| Crystal | Symmetry | Case | Method | Result | lab value |
|---|---|---|---|---|---|
| La2NiRhO6 | C2/m | - | hybrid DFT (HSE06) | calculated VBM–CBM gap 1.37 eV | - |
| Ba2SrUO6 | R-3 | - | Meep, on r2SCAN with the gap of HSE06 | WGP extinction ratio at λ = 193 nm 7.0 dB; TM transmittance of the wire grid at 193 nm 64 % | - |
| CuNb3Se6 | P63/mcm | - | DFT (r2SCAN) | compression modulus 70 GPa | - |
| Sr2AgO2F | R-3m | electrons | r2SCAN + spin-orbit coupling | max. power factor/τ (T = 600 K) 11 ×10¹⁰ W/(m K² s); max. power factor/τ (T = 900 K) 21 ×10¹⁰ W/(m K² s) | - |
| molybdenum(V) oxide (Mo2O5) | Pmmn | - | r2SCAN+U+rVV10 | Mo–O nearest-neighbor distance 1.70 Å | - |
| Ti2GaGe3(111) surface | Pmma | - | DFT (r2SCAN) | specific surface energy 1.38 J/m^2 | - |
| CrSnF5 | Immm | - | hybrid DFT (HSE06) | max. abs. magnetic moment per Cr atom (within atomic spheres) 2.42 μ_B | - |
| LiPbNpO5 | C2/c | - | r2SCAN shifted to the HSE06 gap | direct-transition absorption onset at α = 1 × 10⁴ cm⁻¹ 3.43 eV; calculated absorption onset relative to the band gap 0.53 eV; direct-transition absorption onset at α = 10 × 10⁴ cm⁻¹ 3.81 eV; direct contribution to the absorption coefficient at 589 nm 0.00 per μm; ideal solar conversion efficiency of a 0.5 micron thick PV cell without phonon-assisted absorption 2.8 % | - |
| Zr2Cr2Si2C | C2/m | - | DFT (r2SCAN) | maximum spin moment within an atomic sphere 1.26 μ_B | - |
| Sc3IrGa5 | P-62m | - | DFT (r2SCAN) | Ga–Ga nearest-neighbor distance 2.57 Å; Ir–Ga nearest-neighbor distance 2.61 Å; Sc–Ir nearest-neighbor distance 2.76 Å | - |
| K5Ge2Se5 | P-1 | - | the Bethe-Salpeter equation (on r2SCAN's bands) | E_b^BSE (lowest singlet exciton) 0.467 eV; E(first bright exciton) − E(S_1) 0.000 meV; energy of the first non-dark singlet exciton relative to the lowest singlet 0.000 meV; oscillator strength of the first bright exciton along its strongest polarization direction 2.4 per nm³; exciton singlet–triplet splitting 344.2 meV | - |
| dicalcium pyrophosphate (Ca2P2O7) | C2/m | - | BEEF-vdW | compression modulus 86 GPa | - |
| ScTiB4 | Immm | - | DFT (r2SCAN) | reflectance at 450 nm 48 %; reflectance at 550 nm 50 %; reflectance at 633 nm 46 %; reflectance at 650 nm 46 % | - |
| TlI-type thallous bromide | - | holes | r2SCAN + spin-orbit coupling | Seebeck coefficient (1e+18 cm⁻³ doping, 600 K) 571 uV/K; Seebeck coefficient (1e+19 cm⁻³ doping, 600 K) 375 uV/K; Seebeck coefficient (1e+20 cm⁻³ doping, 600 K) 195 uV/K; Seebeck coefficient (1e+21 cm⁻³ doping, 600 K) 90 uV/K | - |
| NiNb3Se6(10-10) surface | P6322 | terminated by a half-occupied layer of Nb2Se4 over NiNb2Se4 | DFT (r2SCAN) | local magnetic moment of the topmost Ni atoms 0.05 μ_B | - |
| Ag2MgSiS4 | I-4 | - | DFT (r2SCAN) | C11 79.7 GPa; C12 55.0 GPa; C13 55.4 GPa; C33 76.2 GPa; C44 19.3 GPa; C66 25.2 GPa | - |
| MgInGaSe4 | I-4 | - | r2SCAN+rVV10 and r2SCAN | C11 52.0 GPa; C12 30.4 GPa; C13 29.6 GPa; C33 53.0 GPa; C44 27.8 GPa; C66 29.0 GPa | - |
| rubidium auride (RbAu) | Fm-3m | - | r2SCAN+rVV10 | atomic volume 40.1 Å^3/atom | RbAu (Pm-3m): volume = 34.64 Å³/atom (diffraction) |
| NpCl4F | I4/m | - | r2SCAN+rVV10 | energy above the hull (EAH) 45 meV/atom; E_coh per atom 4.04 eV atom⁻¹; density 4.07 g cm⁻³; formation energy per atom including spin-orbit coupling -2.216 eV atom⁻¹ | - |
| AgMg(110) on SiC(10−10) (4H structure) | - | - | r2SCAN+rVV10 with HSE06 band edges | barrier height Φ_Bn 1.81 eV | - |
| Fe9Ga7 | Cmmm | - | DFT (r2SCAN) | density 8.03 g cm⁻³; signed distance to the hull of all other phases (positive above) 47 meV/atom; E_coh per atom 3.94 eV atom⁻¹; N(E_F) 0.38 per eV per atom | - |
| Sc2TiIn | Cmcm | - | DFT (r2SCAN) | principal EFG component V_zz at the Sc site 0.74 ×10²¹ V/m²; quadrupole asymmetry parameter for scandium 0.60; absolute value of eQV_zz/h at the scandium nucleus 3.92 MHz; highest ν_NQR(Sc) 0.808 MHz; principal EFG component V_zz at the Ti site 2.28 ×10²¹ V/m²; quadrupole asymmetry parameter for titanium 0.19 | - |
| ordered Mg0.5Hg0.5Te0.5Se0.5 | Pmm2 | - | PBEsol+D3 | atomic volume 29.2 Å^3/atom | - |
| ZrTa2C | P4/nmm | - | DFT (r2SCAN) | net spin moment 0.00 μ_B/atom | - |
| TiIrGe | P-6m2 | under uniaxial strain of +0.75% in the [0001] direction | DFT (PBEsol) | density of states within about 0.2 eV of the Fermi energy 0.675 states/eV per atom; average electron speed at the Fermi level 4.161 10⁵ m/s; energy difference ΔE with respect to the unstrained lattice 0.963 meV/atom; uniaxial normal stress (compression negative) 2.533 GPa | - |
| InSi2P | P21/m | - | r2SCAN+rVV10 | density 3.72 g cm⁻³; signed distance to the hull of all other phases (positive above) 50 meV/atom; E_coh per atom 4.08 eV atom⁻¹ | - |
| ordered Sc2Se0.5S2.5 | C2/m | electrons | HSE06 + spin-orbit coupling | Seebeck coefficient (1e+18 cm⁻³ doping, 300 K) -484 uV/K; Seebeck coefficient (1e+19 cm⁻³ doping, 300 K) -286 uV/K; Seebeck coefficient (1e+20 cm⁻³ doping, 300 K) -96 uV/K | - |
| krieselite (Al2GeO4F2) | - | - | DFT (r2SCAN) | wavenumber of the most intense infrared band 570 cm^-1; band strength A of the most intense IR absorption 677 km/mol; combined IR intensity of all vibrational modes 5557 km/mol; highest longitudinal-optic (LO) polar mode frequency 916 cm^-1 | - |
| MgAlON | Pca21 | at 300 K | DFT (r2SCAN) | phonon frequency at which cumulative κ_lat reaches 50% of the total 136 cm^-1; phonon frequency at which cumulative κ_lat reaches 90% of the total 344 cm^-1 | - |
| alpha-tungsten silicide | - | - | DFT (r2SCAN) | atomic volume 13.4 Å^3/atom | volume = 13.48 Å³/atom (diffraction) |
| Ba2Sr2Bi2S | I4/mmm | - | r2SCAN+rVV10 | density 5.37 g cm⁻³; signed distance to the hull of all other phases (positive above) 16 meV/atom; E_coh per atom 3.87 eV atom⁻¹ | - |
| CaAu2 | P6/mmm | - | hybrid DFT (HSE06) | calculated VBM–CBM gap 0.00 eV | - |